Simulation summary

crystal & space group & case & functional & remark & result & experiment \\
\hline
Sc2NiZn & P4/mmm & - & r²SCAN & - & real part of the dielectric function at 633 nm 1.3; optical dielectric constant (imaginary part, 633 nm) 12 & - \\
AsAuSr2 & Fm-3m, No. 225 & - & HSE06 + spin-orbit coupling & - & 600 K conductivity-to-relaxation-time ratio (undoped) 0.019 ×10¹⁸ per Ω m s; 900 K conductivity-to-relaxation-time ratio (undoped) 0.36 ×10¹⁸ per Ω m s & - \\
La4As3S & Cmmm & - & r2SCAN+rVV10 & - & ρ × λ (worst axis) 31.2 ×10⁻¹⁶ Ω m² & - \\
rutile zinc(II) fluoride & P4_2/mnm, No. 136 & - & PBE+D3 & - & bulk modulus 103 GPa & bulk modulus 105 GPa \\
IrPdZr2 & Amm2, No. 38 & - & r²SCAN & metallic, and in good metals electrons carry most of the heat & Pugh's ductility index (B/G) 5.37; longitudinal sound velocity 4.39 km s⁻¹; shear wave velocity 1.70 km s⁻¹; average sound velocity 1.92 km s⁻¹; Debye temperature θ_D 216 K; glass limit of κ_lat 0.62 W/(m K) & - \\
struvite-type TlMgPO4·6H2O & - & - & HSE & - & computed VBM–CBM gap 6.11 eV & - \\
NaV3O8 (sodium trivanadate) & P2_1/m, No. 11 & - & r2SCAN+rVV10 & - & net magnetization 0.00 μ_B/atom & - \\
B4H16Zr & P-43m, No. 215 & - & r2SCAN+rVV10 & - & V/N 9.1 Å^3/atom & volume 9.48 Å³/atom (100 K, diffraction) \\
BaMg2P2(10-11) surface & P-3m1, No. 164 & Mg-terminated, with P beneath & r2SCAN+rVV10 & - & mean tensile surface stress (τ_11 + τ_22)/2 0.5 N/m & - \\
Bi3Se6Sn & P2_1/m, No. 11 & - & r2SCAN+rVV10 & - & plasma frequency 1.14 eV; root-mean-square Fermi velocity 2.33 ×10⁵ m/s; resistivity–mean free path product (ρλ) 95.9 ×10⁻¹⁶ Ω m²; lowest free-carrier plasma energy 0.34 eV; largest principal plasma frequency 1.79 eV; ρ_0λ along the best axis 41.1 ×10⁻¹⁶ Ω m² & - \\
BaFe4O8Sr & P-31m, No. 162 & at 300 K & r2SCAN+U & - & intragranular κ_lat along the a axis (grain size 100 nm) 1.4 W/(m K); intragrain lattice thermal conductivity along b for a grain size of 100 nm 1.4 W/(m K); single-grain lattice thermal conductivity κ_l (c axis, 100 nm grain) 1.1 W/(m K) & - \\
film of Ga0.6In0.4O1.5 on GaN & - & - & r2SCAN with hybrid band edges & a learned potential made the glass & hole tunneling barrier 1.248 eV & - \\
AlPSe3 & R3, No. 146 & 2D form, 2 layers & r2SCAN+D3(BJ) & doubtful & surface ionisation energy 4.34 eV & - \\
Hf2RhZn & P4/mmm, No. 123 & - & r²SCAN & - & number of electrons in occupied 5d states per Hf atom 3.2; hafnium 5d band centre (filled states only, Fermi level at zero) -2.60 eV; number of electrons in occupied 4d states per Rh atom 8.3; rhodium 4d band centre (filled states only, Fermi level at zero) -3.35 eV; number of electrons in occupied 3d states per Zn atom 9.9; zinc 3d band centre (filled states only, Fermi level at zero) -7.56 eV & - \\
MnNa2O2 & C2/c, No. 15 & - & r2SCAN+U & - & DOS effective mass m_d* of the conduction band 0.40 m_0; effective DOS N_c (T = 300 K) 6.3e+18 per cm³; CB1–CB2 separation within the CBM spin channel 1.16 eV; effective mass of holes 25 m_0; hole DOS effective mass 16 m_0; 300 K effective density of valence-band states N_V 1.7e+21 per cm³ & - \\
cubic hafnium tungstate & - & - & r²SCAN & - & powder SHG coefficient 0.42 pm/V; largest second-harmonic generation d coefficient for all-parallel polarisations 0.58 pm/V; optical index n 1.819; nonlinear optical Miller delta δ_M 0.034 pm/V & - \\
BaAl(BO3)F2 (barium aluminum borate difluoride) & P-62c, No. 190 & - & r2SCANh & - & static relative permittivity 8.7 & - \\
InTe5Y6 & C2/m, No. 12 & - & r2SCAN+rVV10 & - & V_zz(In) 0.64 ×10²¹ V/m²; η_Q(In) 0.40; size of the In NMR quadrupolar coupling C_Q 12.0 MHz; highest ν_NQR(In) 1.98 MHz & - \\
GeMgO8P2 & C2/m, No. 12 & -2% uniaxial strain along [001] & r2SCAN-L & - & computed lowest direct band-gap energy E_dir 3.748 eV & - \\
La2Ir3GaAl4 & P-4m2 & - & r²SCAN & - & absorption cross section per unit volume of a small sphere in water from 400 to 700 nm 16 μm²/μm³; absorption cross section per unit volume of a small sphere in water from 700 to 1350 nm 5.7 μm²/μm³ & - \\
Mo3Ni4O16W & C2, No. 5 & - & r²SCAN & - & maximum atom-resolved spin moment 1.647 Bohr magnetons & - \\
GdIn & P4/mmm & - & r²SCAN & - & maximum spin moment within an atomic sphere 7.42 Bohr magnetons & - \\
RbNaPb2As2 & P3m1 & - & HSE & - & computed minimum direct band gap 0.78 eV; computed E_gap with SO coupling 0.31 eV; computed minimum direct band gap with spin-orbit coupling 0.39 eV & - \\
Ga6S6Se2Te & C2/m, No. 12 & - & PET-MAD-S 1.6 (machine-learned potential) & doubtful: it includes the strain energy of another functional's geometry & ΔH_f -0.57 eV atom⁻¹ & - \\
Mg2CdTe3 & Cc & electrons & r2SCAN + spin-orbit coupling & - & Seebeck coefficient S at T = 600 K and doping concentration 1e+18 cm⁻³ -366 μV/K; Seebeck coefficient S at T = 600 K and doping concentration 1e+19 cm⁻³ -181 μV/K; Seebeck coefficient S at T = 600 K and doping concentration 1e+20 cm⁻³ -59 μV/K & - \\
NbAl7 & Fm-3m & - & r²SCAN & - & density of electronic states g(E) within roughly 0.2 eV on either side of the Fermi level 0.548 states/eV per atom & - \\
C8H7N3O4 & P-1 & - & r2SCAN+rVV10 & - & elastic modulus c11 24.7 GPa; elastic modulus c12 18.1 GPa; elastic modulus c13 19.8 GPa; elastic modulus c22 27.1 GPa; elastic modulus c23 17.2 GPa; elastic modulus c33 47.8 GPa & - \\
Ga2Ru2Sc & P4/mbm, No. 127 & - & r²SCAN & - & L* value 80; CIE 1976 a* coordinate -4; b* coordinate in CIELAB colour space 13; CIELAB chroma C* 13 & - \\
Cu2Ni9Zn & P4/mmm, No. 123 & - & r2SCAN + spin-orbit coupling & - & orbital contribution to the Cu magnetic moment with spins oriented along the c axis 0.002 Bohr magnetons; Cu orbital magnetic moment (spin quantization axis along a) 0.003 Bohr magnetons & - \\
Fe2PS3 & Pm & - & r²SCAN & - & V/N 13.6 Å^3/atom & - \\
I41/amd ThCl4(100) on P63/mmc BN(0001) & - & - & r2SCAN+rVV10 with HSE06 band edges & - & band offset VBM(film) − VBM(substrate) -2.39 eV; band offset CBM(film) − CBM(substrate) -2.82 eV & - \\
Co2PtTi & P4/mmm, No. 123 & -0.75% biaxial strain in the (001) plane & r²SCAN & doubtful & softest optical mode frequency at q = 0 (negative if unstable) 145.7 cm⁻¹ & - \\